Crystal	Space group	System	Functional	Remark	Result	expt.
DyB2O4I	P-1	-	r²SCAN+rVV10	-	modulus of rigidity 20 GPa; Young's modulus 49 GPa	-
hafnium disulphide	P-3m1, trigonal	-	r2SCAN	-	calculated minimum direct band gap 2.29 eV	-
ZnTe	F-43m	-1% biaxial strain in the (110) plane	PBE	-	harmonic mean of the directional hole effective masses 0.197 m_0	unstrained ZnTe (zincblende, F-43m): hole mass = 0.65 m_e
wurtzite zinc sulphide	-	-	PBEsol+D3	-	cell volume per atom 18.7 Å³/atom	volume = 19.81 Å³/atom (diffraction)
half-Heusler LuPtSb	-	-	PBE	-	D_calc 11.66 g/cm3; formation energy with respect to competing phases -183 meV per atom; energy of cohesion 5.29 eV/atom; DOS at the Fermi level 0.01 per eV per atom	-
Zr2Ni	I4/mcm, tetragonal	at a pressure of 1.5 GPa	PET-OMAD-S (machine-learned potential)	-	cell volume per atom 17.4 Å³/atom	Zr2Ni (I4/mcm) at ambient pressure: volume = 18.47 Å³/atom (diffraction)
Ta3Ge4Si2	C2, monoclinic	(001)-oriented surface, 20.0 Å thick layer	r2SCAN	doubtful: it includes the strain energy of another functional's geometry	specific surface energy 2.14 J m⁻²	-
Sr3CoO5	P63, hexagonal	-	r2SCAN	-	D_calc 4.77 g/cm3; formation energy with respect to competing phases 30 meV per atom; energy of cohesion 5.13 eV/atom	-
OsIr4PtBe4	P4/mmm, tetragonal	-	r2SCAN	-	TDDFT absorption depth at 30.4 nm 16.7 nm; TDDFT absorption depth at 58.4 nm 4.9 nm; TDDFT reflectance at 30.4 nm 1.91 %; TDDFT reflectance at 58.4 nm 30.7 %	-
1T-tin(IV) sulfide	-	-	PBE+D3(BJ)	-	harmonic mean of the directional hole effective masses 0.661 m_0; G_VRH 23.46 GPa; Young's modulus E in the Hill approximation 57.99 GPa; elastic modulus C11 126.9 GPa; elastic modulus C12 33.12 GPa	-
La6MoO12	R-3, rhombohedral	-	r2SCAN	-	D_calc 6.12 g/cm3; formation energy with respect to competing phases 8 meV per atom; energy of cohesion 6.77 eV/atom	-
zinc-blende CdTe	F-43m	+3.6% uniaxial strain along [001], other dimensions held	WC	doubtful: it includes the strain energy of another functional's geometry	E(ε) − E(0) 4.034 meV per atom	-
La5Sc3O12	P-1, triclinic	-	r2SCAN	-	ε_∞ 4.54; frequency of the lowest-lying optic mode at the zone centre 63 cm^-1; highest Γ-point phonon frequency including LO–TO splitting 641 cm^-1; mean wavenumber of the polar vibrational modes 94 cm^-1	-
β-lithium aluminide	Fd-3m, cubic	-	BLYP	-	DOS within ~0.4 eV of E_F 0.172 states/eV per atom	-
Zn2VAsO7	C2/m	-	revPBE	doubtful: it includes the strain energy of another functional's geometry	heat of formation -1.46 eV/atom	-
Lu2PbC	P63/mmc, hexagonal	-	r2SCAN	-	cell volume per atom 21.0 Å³/atom	-